The first electron affinity of sodium is 53 kJ/mol. Magnesium has no positive first electron affinity: its atomic anion is unbound. Tables give the first electron affinity of aluminum as 42 kJ/mol. The first electron affinity of silicon is 134 kJ/mol. What is the first electron affinity of phosphorus? It is 72 kJ/mol. Sulfur has a first electron affinity of 200 kJ/mol. In the gas phase, chlorine has a first electron affinity of 349 kJ/mol as a free atom. The first electron affinity of argon is not positive, as its atom forms no stable anion. The first electron affinity of potassium is 48 kJ/mol. Calcium's first electron affinity is 2.4 kJ/mol.